Formula	Symmetry	System	Theory	Result	experiment
tetragonal Ca11Re4O24	I4_1, #80	-	DFT-r2SCAN	bulk resistivity times mean free path along the axis where the product is largest 332 ×10⁻¹⁶ Ω m²; current spin polarisation P 94 %	-
triclinic Sr2RhIrO8	P-1, #2	-	DFT-r2SCAN	mean on-site interatomic force constant (IFC) for Sr 102 N/m; mean on-site interatomic force constant (IFC) for Rh 553 N/m; mean on-site interatomic force constant (IFC) for Ir 773 N/m; mean on-site interatomic force constant (IFC) for O 207 N/m	-
tetragonal Sr2Cu3AgGe4	P-4m2, #115	-	DFT-r2SCAN	interband part of Im ε(ω) at a photon energy of 0.5 eV 60; interband part of Im ε(ω) at a photon energy of 0.75 eV 33; interband part of Im ε(ω) at a photon energy of 1 eV 28; interband part of Im ε(ω) at a photon energy of 1.25 eV 24; interband part of Im ε(ω) at a photon energy of 1.5 eV 16; interband part of Im ε(ω) at a photon energy of 2 eV 7.9	-
MgInGa	P-62m	-	DFT-r2SCAN	plasma energy 5.78 eV; rms Fermi velocity ⟨v_F²⟩^(1/2) 9.01 ×10⁵ m/s; ρλ 14.1 ×10⁻¹⁶ Ω m²; lowest free-carrier plasma energy 4.74 eV; maximum Drude plasma frequency 7.44 eV; product of resistivity and electron mean free path along the most favourable axis 9.18 ×10⁻¹⁶ Ω m²	-
rhombohedral Tl2CdMnCl6	R-3, #148	-	r2SCAN+U+rVV10	magnitude of the Mn quadrupole coupling constant 3.26 MHz; highest ν_NQR(Mn) 0.978 MHz; Vzz(Cl) 9.53 ×10²¹ V/m²; Cl quadrupolar asymmetry parameter ηQ 0.07; magnitude of the Cl quadrupole coupling constant 18.8 MHz; highest ν_NQR(Cl) 9.42 MHz	-
trigonal Tl3NpBr2F6	P-3m1, #164	-	DFT-HSE06	computed E_gap 1.1 eV	-
Pd5In6	C2/m	-	SG4	average DOS within approximately ±0.4 eV of the Fermi level 0.354 states/eV per atom	-
FeSb2	Pnnm	no spin	DFT-r2SCAN	V/N 20 Å3/atom	FeSb2 (Pnnm): volume = 20.94 Å³/atom (diffraction)
CaY2ScSe4	P2/m	-	DFT-r2SCAN	first-neighbor distance r(Sc–Se) 2.80 Å; first-neighbor distance r(Ca–Se) 2.86 Å; first-neighbor distance r(Y–Se) 2.86 Å	-
monoclinic C4H12N2NiO6S2	P2_1/c, #14	-	DFT-HSE06	computed min. direct gap 5.92 eV	-
tetragonal La2FeZnC	P4/mmm, #123	-	DFT-r2SCAN	logarithmic volume derivative of the magnetic moment 1.08; inverse volume compressibility 75.6 GPa	-
tetragonal V5Mo4Co	P4/mmm, #123	-	r2SCAN with spin–orbit coupling	Co orbital moment for magnetization along the c axis 0.053 Bohr magnetons; orbital moment per Co atom (M ∥ a) 0.051 Bohr magnetons	-
CsBeSbTe3	P21/m	-	r2SCAN+rVV10	V/N 36 Å3/atom	-
X2-Sc2SiO5	-	-	DFT-r2SCAN	vibrational free energy at 50 K 82 meV per atom; vibrational free energy at 100 K 81 meV per atom; vibrational free energy at 200 K 75 meV per atom; vibrational free energy at 298 K 62 meV per atom; vibrational free energy at 600 K -11 meV per atom; vibrational free energy at 1000 K -160 meV per atom	-
monoclinic K3Ce2TiS6	C2/m, #12	-	r2SCAN+rVV10 shifted to the HSE06 gap	RI (λ = 589 nm, ⊥ ab plane) 2.11; refractive index n at 15° from [100] (λ = 589 nm) 2.32; refractive index for 589 nm light polarised at an angle of 15° to the b-axis 2.46	-
1T-TaSe2	P-3m1, #164	-	r2SCAN+rVV10	elastic constant C13 12.69 GPa; elastic constant C33 44.97 GPa; elastic constant C44 14.08 GPa; VRH Poisson's ratio 0.218	-